DFT results

DFT (LDA) gives CuAu-ordered Ga₀.₅Al₀.₅As a calculated Eg^dir of 0.868 eV.

DFT (LDA) gives NbIr3 [Pm-3m] a bulk elastic modulus of 365 GPa.

DFT-PBE predicts that LaLu₂BiO₆ [Pmc2₁] (nonmagnetic calculation) has a calculated density of 8.86 g/cc and a cohesive energy Ec of 6.28 eV/atom.

DFT-r2SCAN gives ZrGeSb [P4/nmm] a calculated density of 7.46 g/cc, a cohesive energy Ec of 4.69 eV/atom and a N(EF) of 0.32 per eV per atom.

DFT-r2SCAN gives BN [F-43m] an enthalpy of formation of -1.30 eV/atom. Experiment gives it a formation enthalpy of -266.9 kJ/mol (powder, 298.15 K, fluorine bomb calorimetry).

PET-MAD-S 1.6 (machine-learned potential) gives ZrNb₂CN₂ [I4/mmm] (remark: without LO-TO splitting) a highest optical phonon frequency at Γ of 617 cm^-1.

DFT-PBE predicts that fcc Al (uniaxial strain ∥ [001]: +1%) has a basal-plane ρλ of 5.112 10⁻¹⁶ Ω m², a c-axis resistivity–mean free path product of 4.992 10⁻¹⁶ Ω m², an E_strain of 0.424 meV atom⁻¹ and a uniaxial tensile stress (negative in compression) of 0.829 GPa.

DFT-PBE gives Na₂BeCl₄ [P2₁/m] a shear modulus of elasticity of 8 GPa and an E-modulus of 22 GPa.